DFT results

formula & space group & system & theory & remark & result & experimental value \\
\hline
Ni$_{2}$CoH$_{2}$ & P$\bar{3}$m1, No. 164 & - & r2SCAN meta-GGA & - & max. atomic moment 1.51 μB; spontaneous magnetization 0.73 T; abs((N_↑ − N_↓)/(N_↑ + N_↓)) at E$_{F}$ 69 %; energy of the lowest non-ferromagnetic order relative to the ferromagnetic state 29 meV per magnetic atom & - \\
CsLaRh4Ge4 & P4/mmm & - & r2SCAN meta-GGA & - & calculated VBM–CBM gap 0.0 eV & - \\
HfNaON & P2/m, No. 10 & - & r²SCAN+rVV10 & - & mass per unit volume 7.74 g cm⁻³; cohesive energy (E$_{coh}$) 6.07 eV/atom & - \\
Mn$_{3}$SbO$_{6}$ & R3, No. 146 & - & r²SCAN+U & - & max. atomic moment 4.18 μB; spontaneous magnetization 0.41 T; abs((N_↑ − N_↓)/(N_↑ + N_↓)) at E$_{F}$ 100 %; energy of the lowest non-ferromagnetic order relative to the ferromagnetic state -19 meV per magnetic atom & - \\
Ta2N & P-3m1 & - & DFT (PBEsol) & - & resistivity ρ at 300 K 14 μΩ·cm & Ta2N (hexagonal): resistivity = 263 μΩ cm \\
Mo3Ru2Al & P4/mmm & - & PET-OMat-S (machine-learned potential) & - & frequency of the lowest Γ-point optical mode (negative values denote imaginary frequencies) 85.14 1/cm & - \\
TaWGe$_{2}$Si$_{2}$ & P4/mmm, No. 123 & - & DFT (PBEsol) & - & resistivity ρ at 300 K 17 μΩ·cm & - \\
WTaB$_{6}$ & P6$_{3}$/mmc, No. 194 & - & r2SCAN meta-GGA & - & heat of formation -0.4 eV/atom & - \\
ZnAg$_{2}$Zr & Fm$\bar{3}$m, No. 225 & - & DFT (PBE) & - & bulk modulus K 108 GPa & - \\
AlBaH$_{5}$ & P2$_{1}$, No. 4 & - & r2SCAN meta-GGA & - & heat of formation -0.4 eV/atom & - \\
niobium disilicide (NbSi$_{2}$) & P6$_{4}$22, No. 181 & using the CrSi$_{2}$ cell parameters & DFT-LDA & - & D(E) averaged from about 0.2 eV below to about 0.2 eV above E$_{F}$ 0.359 states/eV per atom & - \\
SnZrSe$_{2}$S$_{2}$ & Cmmm, No. 65 & 1/1 superlattice & DFT (PBEsol) & - & cell volume per atom 25 Å^3/atom & - \\
tin(II) chloride fluoride (SnClF) & Pnma, No. 62 & - & r²SCAN+rVV10 & - & cell volume per atom 23 Å^3/atom & volume = 22.59 Å³/atom (diffraction) \\
ReO3-type scandium trifluoride & - & - & r2SCAN meta-GGA & - & shear modulus μ 44 GPa; Young modulus 115 GPa & - \\
MoHfCN & P3m1, No. 156 & - & DFT (PBEsol) & - & frequency of the lowest Γ-point optical mode (negative values denote imaginary frequencies) 142.9 1/cm; phonon-induced electrical resistivity parallel to the basal plane at room temperature 27.42 μΩ·cm; phonon-limited electrical resistivity ρ$_{c}$ at room temperature 264.6 μΩ·cm; electron-phonon mass enhancement parameter λ 0.426; electronic mean free path at room temperature 4.577 nm & - \\
hcp magnesium metal & - & +4.5% biaxial strain parallel to (10$\bar{1}$0) & r2SCAN meta-GGA & doubtful & strain energy E$_{s}$ 15.35 meV/atom & - \\
hexagonal diamond silicon & - & at a pressure of 8 GPa & SCC-DFTB (tight binding) & - & electron effective mass 0.16 mₑ & Si (Fd-3m) at ambient pressure: electron mass = 0.26 mₑ (a conductivity mass) \\
Zn$_{3}$Y$_{2}$Si & P3m1, No. 156 & - & r2SCAN meta-GGA & - & net magnetization 0.0 μ_B/atom & - \\
InRbSi$_{2}$Te$_{6}$ & P1, No. 1 & - & r²SCAN+rVV10 & - & heat of formation -0.4 eV/atom & - \\
SnHfSi$_{2}$O$_{8}$ & I$\bar{4}$m2, No. 119 & - & r2SCAN meta-GGA & - & hole effective mass (harmonic mean over directions) 2.264 mₑ; shear modulus (VRH average) 106.1 GPa; VRH Young's modulus 275.4 GPa; C$_{11}$ 420.7 GPa; C$_{12}$ 64.80 GPa & - \\
PtLaH$_{3}$ & I4/mcm, No. 140 & - & r2SCAN meta-GGA & - & net magnetization 0.0 μ_B/atom & - \\
MoWS$_{2}$Te$_{2}$ & Cm, No. 8 & two-dimensional crystal, N = 2 layers & PBE+D3(BJ) & - & cleavage energy 0.8 J m-2 & - \\
Ir$_{5}$Tm$_{2}$B$_{4}$ & Fmmm, No. 69 & - & r2SCAN meta-GGA & - & mean linear thermal expansion coefficient at room temperature within the full quasi-harmonic approximation (r2SCAN) 7.1 10⁻⁶/K; degree of cancellation of the positive thermal expansivity contribution by negative-γ phonon modes at room temperature (r2SCAN meta-GGA) 0.0 % & - \\
HfK$_{2}$Se$_{3}$ & C2/m, No. 12 & - & HSE06 hybrid DFT & - & calculated VBM–CBM gap 2.8 eV & - \\
Ti$_{2}$CdBaO$_{6}$ & R$\bar{3}$, No. 148 & - & r2SCAN meta-GGA & - & mass per unit volume 5.63 g cm⁻³; ΔE vs. competing phases 68 meV/atom; cohesive energy (E$_{coh}$) 5.86 eV/atom & - \\
niobium dioxide bromide (NbO$_{2}$Br) & Ama2, No. 40 & - & vdW-DF-cx & - & cell volume per atom 17 Å^3/atom & - \\
rock-salt lead sulphide & - & - & DFT (PBEsol) & - & Hill-averaged Poisson ratio 0.268; polycrystalline longitudinal sound velocity 3.668 km/s; S-wave velocity of the polycrystalline material 2.064 km/s; Debye temperature derived from elastic moduli 231.7 K & Poisson's ratio = 0.28 (rock salt, ultrasonic sound velocity), longitudinal speed of sound = 3460 m/s, or 3.46 km/s (NaCl type), transverse speed of sound = 1910 m/s (NaCl type), Debye temperature = 229 K (rock salt, 300 K) \\
PbPd$_{3}$ & Pm$\bar{3}$m, No. 221 & - & DFT (PBEsol) & - & Hill-averaged Poisson ratio 0.344; polycrystalline longitudinal sound velocity 4.215 km/s; S-wave velocity of the polycrystalline material 2.054 km/s; Debye temperature derived from elastic moduli 270.1 K & - \\
Ba2NH & R-3m & - & r2SCAN meta-GGA & - & calculated VBM–CBM gap 1.4 eV & - \\
titanium oxybromide (TiOBr) & Pmmn, No. 59 & - & r2SCAN meta-GGA & - & minimum principal-axis plasma energy ħω_p,min 0.24 eV; solar absorptivity of a planar surface 61 %; plasmonic figure of merit −ε′/ε″ at 633 nm 0.00; R(633 nm) 48 %; luminous transmittance in daylight (10 nm film) 76 %; variation of reflectance R with polarisation at 633 nm 54 points & - \\
GaAuBa & Pnma, No. 62 & - & r2SCAN meta-GGA & - & heat of formation -0.6 eV/atom & - \\
Au$_{7}$Rb$_{3}$ & Cmmm, No. 65 & - & r2SCAN meta-GGA & - & mass per unit volume 9.85 g cm⁻³; ΔE vs. competing phases -24 meV/atom; cohesive energy (E$_{coh}$) 2.93 eV/atom; density of states at the Fermi level 0.21 per eV per atom & - \\